Computed values

With PBEsol+DMFT, we obtain for L12 trinickel silicide (Ni3Si) a Sommerfeld coefficient γ of 7.232 mJ/(mol K²).
Calculations on dichromium nitride (Cr2N) (P42/mnm, no. 136) with PBEsol+DMFT yield a Sommerfeld coefficient γ of 14.820 mJ/(mol K²).
Calculations on Ti5Fe4Ni (P4/mmm, no. 123) with PBEsol+DMFT yield a Sommerfeld coefficient γ of 29.77 mJ/(mol K²).
Calculations on NbGe7C8 (P3m1, no. 156) (on the lattice of NbSi7C8) with PBEsol+DMFT yield a Sommerfeld coefficient γ of 6.22 mJ/(mol K²).
With PBEsol+DMFT, we obtain for NbAgSi2 (P4/nmm, no. 129) a Sommerfeld coefficient γ of 2.496 mJ/(mol K²).
Calculations on WVS2Se2 (P3m1, no. 156) with PBEsol+DMFT yield a Sommerfeld coefficient γ of 13.692 mJ/(mol K²).
With PBEsol+DMFT, we obtain for ZrRhCo4 (F-43m, no. 216) a Sommerfeld coefficient γ of 80.22 mJ/(mol K²).
With PBEsol+DMFT, we obtain for SrIrFeB2 (I-4m2, no. 119) a Sommerfeld coefficient γ of 15.510 mJ/(mol K²).
Calculations on γ-Nb4N3 (I4/mmm) (+1.5% uniaxial strain along [110]) with PBEsol+DMFT yield a Sommerfeld coefficient γ of 8.127 mJ/(mol K²).
With PBEsol+DMFT, we obtain for ZrTiSi (Ima2, no. 46) a Sommerfeld coefficient γ of 4.584 mJ/(mol K²).
Calculations on LiZr2Mo (P4/mmm, no. 123) with PBEsol+DMFT yield a Sommerfeld coefficient γ of 11.884 mJ/(mol K²).
Calculations on GdCoGe3 (Pmn21, no. 31) with PBEsol+DMFT yield a Sommerfeld coefficient γ of 2.695 mJ/(mol K²).
Calculations on Hf2Fe2In (P4/mbm, no. 127) with PBEsol+DMFT yield a Sommerfeld coefficient γ of 26.585 mJ/(mol K²).
Calculations on V3TeSe5 (Cm, no. 8) with PBEsol+DMFT yield a Sommerfeld coefficient γ of 22.014 mJ/(mol K²).
Calculations on Mg2MnN3 (P-1, no. 2) with PBEsol+DMFT yield a Sommerfeld coefficient γ of 14.124 mJ/(mol K²).
With PBEsol+DMFT, we obtain for dichromium boride (Cr2B) (Fddd, no. 70) (+1.2% biaxial strain in the (001) plane) a Sommerfeld coefficient γ of 8.439 mJ/(mol K²). Measurements on Cr2B (Fddd) find a Sommerfeld coefficient of 11.1 mJ/(mol K²) (from 2 to 10 K, from the heat capacity, on a polycrystal).